When nine-layer rhombohedral barium ruthenate is calculated with r²SCAN+D4, the net spin moment is 0.13 μ_B/atom. Measurements on BaRuO3 (3C cubic perovskite, Pm-3m) find a saturation moment per atom of 0.16 μB.
We ran r2SCAN on tetragonal Mn5NiRh4 (space group P4/mmm) and found that its net spin moment is 2.16 μ_B/atom.
When a nanosheet of monoclinic NbMoS3Se (space group Cm) (1 layer) is calculated with HSE06+D3(BJ), the net spin moment is 0.00 μ_B/atom.
We ran r2SCAN on NiPd4Hg3 (space group P4/mmm) (remark: the magnetic order is undecided) and found that its net spin moment is 0.00 μ_B/atom.